{"compound": "delta-bismuth triborate", "method": "a fit to the RPA's screening (on r²SCAN's bands)", "range-separation parameter [Å⁻¹]": 1.47}
{"compound": "MgO (magnesium oxide)", "space_group": "P63/mmc", "method": "r2SCAN", "Mg root mean square displacement (1D RMSD) at 298 K [Å]": 0.064, "O root mean square displacement (1D RMSD) at 298 K [Å]": 0.064}
{"compound": "La2ScGa", "space_group": "P21/m", "method": "r2SCAN", "magnitude of the Ga quadrupole coupling constant [MHz]": 6.88, "highest pure quadrupole resonance frequency of gallium [MHz]": 3.47}
{"compound": "MnTi2O4", "space_group": "I41/a", "method": "r²SCAN+U", "stiffness matrix element C16 [GPa]": 1.8}
{"compound": "Ni2CuAuZn4", "space_group": "R-3m", "method": "r2SCAN", "unscreened plasma energy of the conduction electrons [eV]": 6.66, "smallest eigenvalue of the unscreened plasma frequency tensor [eV]": 6.00, "lowest bulk plasmon energy [eV]": 13.09, "localized surface plasmon resonance quality factor −ε_1/ε_2 at 633 nm": 0.70, "solar-weighted absorptance of an optically thick sample [%]": 30, "fraction of daylight transmitted by a 10-nm-thick film [%]": 40}
{"compound": "ordered TiGa0.5Al0.5", "space_group": "P4/mmm", "method": "r2SCAN", "bulk modulus K [GPa]": 125}
{"compound": "SrY3Pt8", "space_group": "P3m1", "method": "r2SCAN", "ρλ along the worst axis [×10⁻¹⁶ Ω m²]": 23.2}
{"compound": "NaAgS5", "space_group": "P2/c", "method": "r2SCAN", "net magnetic moment μ [μ_B/atom]": 0.00}
{"compound": "Ca4Bi2Te", "space_group": "I-42d", "method": "r²SCAN+rVV10", "energy offset between the first and second valence bands [eV]": 0.00}
{"compound": "Ti2Pd2InAl", "space_group": "P-6m2", "method": "r2SCAN", "stiffness matrix element C11 [GPa]": 248, "stiffness matrix element C12 [GPa]": 125, "stiffness matrix element C13 [GPa]": 80.7, "stiffness matrix element C33 [GPa]": 185, "stiffness matrix element C44 [GPa]": 28.5}
{"compound": "La3Ni2Si2N3", "space_group": "I4/mmm", "method": "r2SCAN", "volume per atom [A^3/atom]": 15.9}
{"compound": "YAgTe2", "space_group": "Amm2", "method": "r²SCAN+rVV10", "volume-specific absorption cross-section σ_abs/V of a small sphere in H₂O (400–700 nm) [μm²/μm³]": 11, "volume-specific absorption cross-section σ_abs/V of a small sphere in H₂O (700–1350 nm) [μm²/μm³]": 3.7}
{"compound": "Y5Fe2B6", "space_group": "R-3m", "method": "r2SCAN", "normalized volume derivative of the magnetic moment, (V/M)(dM/dV)": 3.52, "bulk modulus (K) [GPa]": 76.1}
{"compound": "Sc2NbSi2", "space_group": "P4/mbm", "method": "r²SCAN+SOC", "formation enthalpy [eV/atom]": -0.72}
{"compound": "SrBiCoSbO6", "space_group": "R3", "method": "r²SCAN+U", "largest local moment [μ_B]": 2.62, "magnetic polarization J [T]": 0.00, "magnetic energy difference ΔE = E_other − E_FM (lowest-energy other order) [meV per magnetic atom]": -6.9}
{"compound": "Ra3Mg2Sb4", "space_group": "C2/m", "method": "r²SCAN+rVV10", "plasma energy [eV]": 0.70, "r.m.s. Fermi speed [×10⁵ m/s]": 2.73, "product of electrical resistivity ρ and carrier mean free path λ [×10⁻¹⁶ Ω m²]": 305, "lowest free-carrier plasma energy [eV]": 0.21, "Drude plasma energy (maximum over directions) [eV]": 0.92, "product of bulk resistivity and mean free path (ρ_0λ) along the optimal axis [×10⁻¹⁶ Ω m²]": 184}
{"compound": "Pb3SSeTe", "space_group": "P3m1", "system": "As_Se center (site 2 of 2), 1 in 6", "method": "HSE06", "remark": "doubtful", "total spin moment per cell [μ_B]": 0.500, "largest local spin magnetic moment μ_spin [μ_B]": 0.031}
{"compound": "Cu2ZnSiSe4 (copper zinc silicon selenide)", "space_group": "Pmn21", "system": "Pb_Zn center, 1 in 4", "method": "DD-RSH-CAM", "calculated widest gap in the density of states around E_F [eV]": 2.118, "calculated E_LUMO − E_HOMO [eV]": 2.118, "observed": "undoped Cu2ZnSiSe4 (wurtz-stannite, Pmn21): band gap = 2.2 eV (indirect, E parallel to c, extrapolated to 0 K)"}
{"compound": "6H-B Ba3NiSb2O9", "method": "r²SCAN+U", "volume per atom [A^3/atom]": 13.9, "observed": "volume = 14.15 Å³/atom (diffraction)"}
{"compound": "CaTiPb2O6", "space_group": "F-43m", "method": "PBEsol", "volume per atom [A^3/atom]": 13.2}
{"compound": "Ag2ZnCd", "space_group": "I-4m2", "method": "MACE-MPA-0 (machine-learned potential)", "lowest zone-center optical phonon frequency (negative if imaginary) [cm-1]": 68.23}
{"compound": "CsMn2F5", "space_group": "Imma", "method": "PBE+U", "formation enthalpy [eV/atom]": -2.90}
{"compound": "KAu2PSe4", "space_group": "I222", "system": "at 4.5 GPa", "method": "r2SCAN", "volume per atom [A^3/atom]": 24.2}
{"compound": "ZnAu2F12", "space_group": "C2/c", "method": "r2SCAN", "effective hole mass along a direction tilted 9° from the normal to the b–c plane [m_e]": 5.3, "effective mass of holes at 9° to the c-axis [m_e]": 10, "hole eff. mass (b direction) [m_e]": 26}
{"compound": "orthorhombic perovskite CaCoO3", "method": "HSE06", "average electron effective mass [m_e]": 0.69}
{"compound": "LiNbCoGa", "space_group": "F-43m", "method": "HSE06", "calculated band-gap energy [eV]": 1.34}
{"compound": "Ba5Ta2O9(O2)", "space_group": "C2/c", "method": "r2SCAN", "calculated band-gap energy [eV]": 3.54}
{"compound": "Fe2Rh5Ge", "space_group": "P4/mmm", "method": "r²SCAN, with independent particles", "Im(ñ) of the film at 365 nm": 3.46, "Re(ñ) of the film at 365 nm": 2.04}
{"compound": "CsK2Mn3(P2O7)2Cl", "space_group": "P2/c", "method": "r²SCAN+U", "Bader partial charge averaged over Cs sites [e]": 0.90, "Bader partial charge averaged over K sites [e]": 0.88, "Bader partial charge averaged over Mn sites [e]": 1.59, "Bader partial charge averaged over P sites [e]": 3.86, "Bader partial charge averaged over O sites [e]": -1.58, "Bader partial charge averaged over Cl sites [e]": -0.81}
{"compound": "PdTeSe", "space_group": "Pmn21", "method": "r2SCAN", "imaginary part of the interband dielectric function at 3 eV": 8.7, "imaginary part of the interband dielectric function at 5 eV": 6.1}
{"compound": "Co3MnTe4", "space_group": "P-43m", "method": "r2SCAN", "arithmetic mean of the phonon frequencies [cm-1]": 136, "Debye temperature from the first moment of the phonon density of states [K]": 260, "width of the widest forbidden frequency range between phonon bands [cm-1]": 17, "E_ZPE [meV/atom]": 25.2, "specific heat at constant volume at 298 K [J/g·K]": 0.258}
{"compound": "Ag3NbTe4", "space_group": "P-43m", "method": "r²SCAN+rVV10 and r²SCAN", "conduction-band Fröhlich electron–phonon coupling constant": 0.313, "conduction-band polaron binding energy [meV]": 4.4, "effective mass of the electron polaron [m_e]": 1.1, "hole–LO-phonon Fröhlich coupling α_h": 0.220, "stabilisation energy of the hole polaron [meV]": 3.1, "polaron-renormalised hole mass [m_e]": 0.57}